AlGa3O6 (R3) / r2SCAN / effective mass of electrons 0.29 m_e
Ag5Au4Zn2 (P2/m), (101) surface / r2SCAN / vacuum work function 4.60 eV
Na4H2ClBr (P2/m), P = 6 GPa / HSE06 / lowest optical-branch frequency at the BZ center (negative for an imaginary mode) 68.27 cm-1
AgInSe2 (P3m1) / PBEsol / mean atomic volume 27.5 Å^3/atom [experiment: AgInSe2 (I-42d): volume = 27.00 Å³/atom (diffraction)]
Ba2Sr2As2O (I4/mmm) / r²SCAN+rVV10 / density ρ 4.98 g/cc / E_hull (compound itself excluded from the hull) -62 meV/atom / cohesive energy per atom 4.38 eV/atom
Ca2BiCrO6 (P21/m) / r²SCAN+U / O 2p PDOS per atom integrated over occupied states 5.1 / occupied O 2p band centre relative to the VBM -2.84 eV
BAsO3Se (P1) / r²SCAN+rVV10 / mean atomic volume 15.9 Å^3/atom
Bi3SbO7 (P-1) / r2SCAN / high-frequency edge of the phonon DOS 743 cm-1
NiSe (R-3m), sheet, 4 layers / HSE06+D3(BJ) / computed electronic band gap 0.00 eV
V2RuPt2 (C2/m) / r²SCAN+SOC / magnetocrystalline anisotropy constant 0.65 MJ/m³ / magnetic anisotropy ΔE 0.14 meV per magnetic atom
C12H18N8O6 (P-1) / r²SCAN+rVV10 / mh* along a 3.4 m_e / hole eff. mass (21° from [111]) 13 m_e
HfNb2Ge2 (P4/mbm) / r2SCAN / Fermi-level DOS projected onto Hf 5d orbitals (per eV per Hf atom) 0.31 / Fermi-level DOS projected onto Nb 4d orbitals (per eV per Nb atom) 0.36 / Fermi-level DOS projected onto Ge 4s orbitals (per eV per Ge atom) 0.003 / Fermi-level DOS projected onto Ge 4p orbitals (per eV per Ge atom) 0.043
WCl6 (R-3), P = 2 GPa / HSE06+D3 / computed electronic band gap 2.56 eV
Zn(H2PO2)2 (Pmma) / r²SCAN+rVV10 and r²SCAN / electron Fröhlich coupling constant 2.50 / binding energy of the electron polaron 129 meV / m*_pol (electron) 1.1 m_e / Fröhlich polaron coupling constant for holes 5.13 / polaron binding energy Ep (holes) 273 meV / h⁺ polaron eff. mass 12 m_e
Ruddlesden-Popper Sr2TiO4 (I4/mmm) / evGW0 / computed electronic band gap 4.48 eV [experiment: band gap = 3.5 eV (powder, UV-Vis against BaSO4)]
Ga4SbAs3 (P-43m) / r²SCAN+rVV10 and r²SCAN (remark: signs depend on the cell's orientation) / piezoelectric coefficient d14 4.4 pC/N
MgAgAl2 (Cmcm) / r2SCAN / zz component of the Al electric-field-gradient tensor in its principal axis system -0.67 ×10²¹ V/m² / EFG asymmetry parameter η at the Al site 0.22 / absolute value of eQV_zz/h at the aluminum nucleus 2.36 MHz / maximum aluminum nuclear quadrupole resonance (NQR) frequency 0.702 MHz
Sr3Ca3As4P2 (P-62m), conduction electrons / HSE06+SOC / thermopower S with 1e+18 carriers/cm³ at 600 K -525 uV/K / thermopower S with 1e+19 carriers/cm³ at 600 K -333 uV/K / thermopower S with 1e+20 carriers/cm³ at 600 K -162 uV/K / thermopower S with 1e+21 carriers/cm³ at 600 K -69 uV/K
C7H6ClNO3S (P21/c) / r²SCAN+rVV10 shifted to the HSE06 gap / lowest photon energy with direct absorption coefficient α_dir ≥ 1 μm⁻¹ 2.98 eV / computed onset–gap separation (E_onset − E_gap) 0.05 eV / lowest photon energy with direct absorption coefficient α_dir ≥ 10 μm⁻¹ 3.31 eV / α_dir(589 nm) 0.00 per μm / ideal solar cell efficiency for a 0.5 μm thick absorber with direct absorption only 4.4 %
CaCuP4O12 (C2/c), temperature: 300 K / r2SCAN / volumetric specific heat at constant volume 2.09 MJ/(m³ K)
CuAu(101) on SrMoO4(001) (scheelite structure) / r²SCAN+rVV10 with HSE06 band edges / electron barrier height 1.42 eV
wurtzite AlN / a calculation of effective masses (r²SCAN on HSE06's structure, without spin-orbit coupling) / energy separation between the VBM and the opposite-spin valence band edge 0.00 eV
CaMg2Ga (Cmcm), (001) surface, top layer Mg, then CaGa / r2SCAN / surface energy per unit area 0.90 J/m²
USb2O6 (C2/m), temperature: 600 K / r²SCAN+rVV10 / a-axis lattice thermal conductivity of a single 100 nm grain 1.8 W/(m K) / b-axis lattice thermal conductivity of a single 100 nm grain 4.2 W/(m K) / grain-interior phonon thermal conductivity parallel to c at 100 nm grain size 0.99 W/(m K)